DFT results

Within DFT (r2SCAN), CuAlTeSe in Cc is found to have a mean atomic volume V$_{at}$ (T = 300 K) of 24.64 Å3/atom, a crystal density (300 K) of 5.01 g cm⁻³, a static-lattice bulk modulus of 63 GPa, a K(T = 0 K) of 62 GPa, a K(T = 300 K) of 60 GPa and a heat capacity C$_{p}$ at 300 K of 94.0 J/(mol K).

Pd3S in Cmcm was studied in DFT (r2SCAN), where its mean atomic volume V$_{at}$ (T = 300 K) equals 15.95 Å3/atom, its crystal density (300 K) equals 9.14 g cm⁻³, its static-lattice bulk modulus equals 105 GPa, its K(T = 0 K) equals 103 GPa, its K(T = 300 K) equals 99 GPa and its heat capacity C$_{p}$ at 300 K equals 95.6 J/(mol K). Experiment gives Pd3S (Ama2) a density of 9.57 g/cm³ (single crystal, calculated from measured cell, X-ray).

Sr6GaN5 in P63/mcm was studied in DFT (r2SCAN), where its mean atomic volume V$_{at}$ (T = 300 K) equals 21.14 Å3/atom, its crystal density (300 K) equals 4.36 g cm⁻³, its static-lattice bulk modulus equals 66 GPa, its K(T = 0 K) equals 65 GPa, its K(T = 300 K) equals 63 GPa and its heat capacity C$_{p}$ at 300 K equals 268 J/(mol K). Experiment gives it a volume of 20.85 Å³/atom (173 K, diffraction).

Within r2SCAN+rVV10, hexagonal Sb$_{2}$Te in P-3m1 is found to have a mean atomic volume V$_{at}$ (T = 300 K) of 32.23 Å3/atom, a crystal density (300 K) of 6.37 g cm⁻³, a static-lattice bulk modulus of 32 GPa, a K(T = 0 K) of 31 GPa, a K(T = 300 K) of 27 GPa and a heat capacity C$_{p}$ at 300 K of 74.7 J/(mol K).

Within DFT (r2SCAN), Ti$_{4}$Co$_{7}$Ge$_{6}$ in Im-3m is found to have a mean atomic volume V$_{at}$ (T = 300 K) of 13.12 Å3/atom, a crystal density (300 K) of 7.74 g cm⁻³, a static-lattice bulk modulus of 173 GPa, a K(T = 0 K) of 169 GPa, a K(T = 300 K) of 165 GPa and a heat capacity C$_{p}$ at 300 K of 400 J/(mol K).

Within DFT (r2SCAN), GaAl$_{7}$N$_{8}$ in Cm is found to have a mean atomic volume V$_{at}$ (T = 300 K) of 10.62 Å3/atom, a crystal density (300 K) of 3.62 g cm⁻³, a static-lattice bulk modulus of 209 GPa, a K(T = 0 K) of 204 GPa, a K(T = 300 K) of 203 GPa and a heat capacity C$_{p}$ at 300 K of 246 J/(mol K).

Within DFT (r2SCAN), Ca4IrO6 in R-3c is found to have a mean atomic volume V$_{at}$ (T = 300 K) of 12.92 Å3/atom, a crystal density (300 K) of 5.24 g cm⁻³, a static-lattice bulk modulus of 120 GPa, a K(T = 0 K) of 116 GPa, a K(T = 300 K) of 113 GPa and a heat capacity C$_{p}$ at 300 K of 234 J/(mol K). Measurements on Ca4IrO6 (R-3c) find a volume of 12.59 Å³/atom (293 K, diffraction).

InAl$_{7}$N$_{8}$ in Cm was studied in DFT (r2SCAN), where its mean atomic volume V$_{at}$ (T = 300 K) equals 11.09 Å3/atom, its crystal density (300 K) equals 3.89 g cm⁻³, its static-lattice bulk modulus equals 199 GPa, its K(T = 0 K) equals 194 GPa, its K(T = 300 K) equals 194 GPa and its heat capacity C$_{p}$ at 300 K equals 253 J/(mol K).

Within DFT (r2SCAN), SrPd2P2 in I4/mmm is found to have a mean atomic volume V$_{at}$ (T = 300 K) of 17.97 Å3/atom, a crystal density (300 K) of 6.70 g cm⁻³, a static-lattice bulk modulus of 111 GPa, a K(T = 0 K) of 109 GPa, a K(T = 300 K) of 103 GPa and a heat capacity C$_{p}$ at 300 K of 124.0 J/(mol K). Measurements on it find a volume of 17.48 Å³/atom (diffraction).

Within DFT (r2SCAN), magnesium orthogermanate (Mg$_{2}$GeO$_{4}$) in Fd-3m is found to have a mean atomic volume V$_{at}$ (T = 300 K) of 10.14 Å3/atom, a crystal density (300 K) of 4.33 g cm⁻³, a static-lattice bulk modulus of 177 GPa, a K(T = 0 K) of 172 GPa, a K(T = 300 K) of 170 GPa and a heat capacity C$_{p}$ at 300 K of 124.6 J/(mol K). In experiments on it, the volume is 10.01 Å³/atom (diffraction), the density is 4.389 g/cm³ (spinel, single crystal, 298 K) and the bulk modulus is 179 GPa (spinel, single crystal, 298 K, adiabatic).

Within DFT (r2SCAN), In$_{3}$GaP$_{4}$ in P-43m is found to have a mean atomic volume V$_{at}$ (T = 300 K) of 24.45 Å3/atom, a crystal density (300 K) of 4.57 g cm⁻³, a static-lattice bulk modulus of 72 GPa, a K(T = 0 K) of 71 GPa, a K(T = 300 K) of 71 GPa and a heat capacity C$_{p}$ at 300 K of 180.0 J/(mol K).

Within r2SCAN+rVV10, MnAl$_{2}$Te$_{4}$ in I-42m is found to have a mean atomic volume V$_{at}$ (T = 300 K) of 31.48 Å3/atom, a crystal density (300 K) of 4.67 g cm⁻³, a static-lattice bulk modulus of 34 GPa, a K(T = 0 K) of 34 GPa, a K(T = 300 K) of 33 GPa and a heat capacity C$_{p}$ at 300 K of 164.5 J/(mol K).

CuAu-ordered GaAlN$_{2}$ was studied in DFT (r2SCAN), where its mean atomic volume V$_{at}$ (T = 300 K) equals 10.99 Å3/atom, its crystal density (300 K) equals 4.71 g cm⁻³, its static-lattice bulk modulus equals 204 GPa, its K(T = 0 K) equals 199 GPa, its K(T = 300 K) equals 198 GPa and its heat capacity C$_{p}$ at 300 K equals 65.6 J/(mol K).

Within DFT (r2SCAN), FeCo3 in P4/mmm is found to have a mean atomic volume V$_{at}$ (T = 300 K) of 11.28 Å3/atom, a crystal density (300 K) of 8.56 g cm⁻³, a static-lattice bulk modulus of 203 GPa, a K(T = 0 K) of 199 GPa, a K(T = 300 K) of 195 GPa and a heat capacity C$_{p}$ at 300 K of 93.6 J/(mol K).

tetragonal zirconia (ZrO2) was studied in DFT (r2SCAN), where its mean atomic volume V$_{at}$ (T = 300 K) equals 11.45 Å3/atom, its crystal density (300 K) equals 5.96 g cm⁻³, its static-lattice bulk modulus equals 182 GPa, its K(T = 0 K) equals 175 GPa, its K(T = 300 K) equals 170 GPa and its heat capacity C$_{p}$ at 300 K equals 57.9 J/(mol K). In the lab, it shows a volume of 11.13 Å³/atom (diffraction), a density of 6045 kg/m³, or 6.045 g/cm³ (tetragonal) and a heat capacity of 51.6 J/(mol K) (tetragonal, ceramic, 298 K). In the lab, ZrO2 (ZrO2 type, 7-coordinated, P21/c) shows a bulk modulus of 210 GPa.

Mo$_{2}$SeS$_{3}$ in P3m1 was studied in r2SCAN+rVV10, where its mean atomic volume V$_{at}$ (T = 300 K) equals 18.83 Å3/atom, its crystal density (300 K) equals 5.40 g cm⁻³, its static-lattice bulk modulus equals 40 GPa, its K(T = 0 K) equals 39 GPa, its K(T = 300 K) equals 37 GPa and its heat capacity C$_{p}$ at 300 K equals 129.0 J/(mol K).

orthorhombic bismuth metasilicate (Bi2SiO5) in Cmc2$_{1}$ was studied in DFT (r2SCAN), where its mean atomic volume V$_{at}$ (T = 300 K) equals 14.08 Å3/atom, its crystal density (300 K) equals 7.75 g cm⁻³, its static-lattice bulk modulus equals 75 GPa, its K(T = 0 K) equals 72 GPa, its K(T = 300 K) equals 70 GPa and its heat capacity C$_{p}$ at 300 K equals 151.2 J/(mol K). Measurements on Bi2SiO5 (monoclinic ferroelectric, Cc) find a bulk modulus of 69 GPa (300 K, high-pressure synchrotron powder XRD).

Within DFT (r2SCAN), Li$_{4}$Ta$_{3}$NbO$_{12}$ in R3 is found to have a mean atomic volume V$_{at}$ (T = 300 K) of 10.69 Å3/atom, a crystal density (300 K) of 6.64 g cm⁻³, a static-lattice bulk modulus of 129 GPa, a K(T = 0 K) of 122 GPa, a K(T = 300 K) of 119 GPa and a heat capacity C$_{p}$ at 300 K of 386 J/(mol K).

Ga$_{4}$As$_{3}$P in P-43m was studied in DFT (r2SCAN), where its mean atomic volume V$_{at}$ (T = 300 K) equals 22.24 Å3/atom, its crystal density (300 K) equals 4.99 g cm⁻³, its static-lattice bulk modulus equals 76 GPa, its K(T = 0 K) equals 75 GPa, its K(T = 300 K) equals 74 GPa and its heat capacity C$_{p}$ at 300 K equals 184.0 J/(mol K).

CaN2 in I4/mmm was studied in DFT (r2SCAN), where its mean atomic volume V$_{at}$ (T = 300 K) equals 13.20 Å3/atom, its crystal density (300 K) equals 2.86 g cm⁻³, its static-lattice bulk modulus equals 82 GPa, its K(T = 0 K) equals 78 GPa, its K(T = 300 K) equals 75 GPa and its heat capacity C$_{p}$ at 300 K equals 62.1 J/(mol K). Measurements on it find a bulk modulus of 89 GPa (298 K, synchrotron powder XRD in a diamond-anvil cell).

zinc tin antimonide (ZnSnSb$_{2}$) in I-42d was studied in r2SCAN+rVV10, where its mean atomic volume V$_{at}$ (T = 300 K) equals 31.27 Å3/atom, its crystal density (300 K) equals 5.68 g cm⁻³, its static-lattice bulk modulus equals 50 GPa, its K(T = 0 K) equals 49 GPa, its K(T = 300 K) equals 48 GPa and its heat capacity C$_{p}$ at 300 K equals 96.4 J/(mol K). In experiments on it, the density is 5.752 g/cm³ (chalcopyrite, X-ray) and the bulk modulus is 52.6 GPa (polycrystal, from pulse-echo speeds of sound extrapolated to zero porosity).

Within r2SCAN+rVV10, HgCd3Te4 in P-43m is found to have a mean atomic volume V$_{at}$ (T = 300 K) of 34.79 Å3/atom, a crystal density (300 K) of 6.25 g cm⁻³, a static-lattice bulk modulus of 43 GPa, a K(T = 0 K) of 42 GPa, a K(T = 300 K) of 42 GPa and a heat capacity C$_{p}$ at 300 K of 195.2 J/(mol K).

Hf$_{2}$(CN$_{2}$)N$_{2}$ in P-3m1 was studied in DFT (r2SCAN), where its mean atomic volume V$_{at}$ (T = 300 K) equals 12.41 Å3/atom, its crystal density (300 K) equals 8.12 g cm⁻³, its static-lattice bulk modulus equals 179 GPa, its K(T = 0 K) equals 175 GPa, its K(T = 300 K) equals 172 GPa and its heat capacity C$_{p}$ at 300 K equals 121.1 J/(mol K).

Within r2SCAN+rVV10, luzonite-type InGa$_{3}$As$_{4}$ is found to have a mean atomic volume V$_{at}$ (T = 300 K) of 24.01 Å3/atom, a crystal density (300 K) of 5.39 g cm⁻³, a static-lattice bulk modulus of 70 GPa, a K(T = 0 K) of 69 GPa, a K(T = 300 K) of 68 GPa and a heat capacity C$_{p}$ at 300 K of 187.2 J/(mol K).

Sc$_{6}$Ru$_{7}$Al$_{16}$ in Fm-3m was studied in DFT (r2SCAN), where its mean atomic volume V$_{at}$ (T = 300 K) equals 16.26 Å3/atom, its crystal density (300 K) equals 4.96 g cm⁻³, its static-lattice bulk modulus equals 139 GPa, its K(T = 0 K) equals 137 GPa, its K(T = 300 K) equals 134 GPa and its heat capacity C$_{p}$ at 300 K equals 664 J/(mol K).

Within DFT (r2SCAN), corundum-type indium oxide (In2O3) in R-3c is found to have a mean atomic volume V$_{at}$ (T = 300 K) of 12.87 Å3/atom, a crystal density (300 K) of 7.16 g cm⁻³, a static-lattice bulk modulus of 173 GPa, a K(T = 0 K) of 169 GPa, a K(T = 300 K) of 167 GPa and a heat capacity C$_{p}$ at 300 K of 100.5 J/(mol K). Experiment gives it a volume of 12.61 Å³/atom (diffraction), a density of 7.311 g/cm³ (hexagonal) and a bulk modulus of 215.1 GPa (hexagonal). Experiment gives In2O3 (Ia-3) a heat capacity of 94 J/(mol K) (323 K).

Zn$_{4}$BeS$_{5}$ in I-4m2 was studied in DFT (r2SCAN), where its mean atomic volume V$_{at}$ (T = 300 K) equals 18.66 Å3/atom, its crystal density (300 K) equals 3.83 g cm⁻³, its static-lattice bulk modulus equals 82 GPa, its K(T = 0 K) equals 80 GPa, its K(T = 300 K) equals 79 GPa and its heat capacity C$_{p}$ at 300 K equals 220 J/(mol K).

Within DFT (r2SCAN), lanthanum phosphate (LaPO$_{4}$) in P2$_{1}$/c is found to have a mean atomic volume V$_{at}$ (T = 300 K) of 13.00 Å3/atom, a crystal density (300 K) of 4.98 g cm⁻³, a static-lattice bulk modulus of 113 GPa, a K(T = 0 K) of 110 GPa, a K(T = 300 K) of 108 GPa and a heat capacity C$_{p}$ at 300 K of 102.6 J/(mol K). In the lab, it shows a volume of 12.79 Å³/atom (diffraction), a density of 5.08 g/cm³ (monazite, calculated from cell), a bulk modulus of 99 GPa (monazite) and a heat capacity of 101.3 J/(mol K) (298 K, calorimetry).

Within DFT (r2SCAN), ThCr2Si2-type SmIr$_{2}$Si$_{2}$ is found to have a mean atomic volume V$_{at}$ (T = 300 K) of 16.89 Å3/atom, a crystal density (300 K) of 11.62 g cm⁻³, a static-lattice bulk modulus of 179 GPa, a K(T = 0 K) of 177 GPa, a K(T = 300 K) of 173 GPa and a heat capacity C$_{p}$ at 300 K of 114.0 J/(mol K).

Cu$_{2}$HgO$_{4}$ in I4$_{1}$/a was studied in DFT (r2SCAN), where its mean atomic volume V$_{at}$ (T = 300 K) equals 11.22 Å3/atom, its crystal density (300 K) equals 8.28 g cm⁻³, its static-lattice bulk modulus equals 137 GPa, its K(T = 0 K) equals 133 GPa, its K(T = 300 K) equals 129 GPa and its heat capacity C$_{p}$ at 300 K equals 137.2 J/(mol K).

perovskite barium stannate (BaSnO3) was studied in DFT (r2SCAN), where its mean atomic volume V$_{at}$ (T = 300 K) equals 14.27 Å3/atom, its crystal density (300 K) equals 7.07 g cm⁻³, its static-lattice bulk modulus equals 158 GPa, its K(T = 0 K) equals 154 GPa, its K(T = 300 K) equals 151 GPa and its heat capacity C$_{p}$ at 300 K equals 105.0 J/(mol K). Measurements on it find a volume of 13.87 Å³/atom (diffraction), a density of 7.24 g/cm³ (cubic, 298 K) and a bulk modulus of 146 GPa (cubic, ceramic).

Within DFT (r2SCAN), Ti3SiC2 in P63/mmc is found to have a mean atomic volume V$_{at}$ (T = 300 K) of 12.13 Å3/atom, a crystal density (300 K) of 4.47 g cm⁻³, a static-lattice bulk modulus of 193 GPa, a K(T = 0 K) of 188 GPa, a K(T = 300 K) of 186 GPa and a heat capacity C$_{p}$ at 300 K of 113.4 J/(mol K). In experiments on it, the volume is 11.96 Å³/atom (diffraction), the density is 4.53 g/cm³ (theoretical (X-ray) density), the bulk modulus is 206 GPa (diamond-anvil cell XRD) and the heat capacity is 110 J/(mol K) (ceramic, 298 K).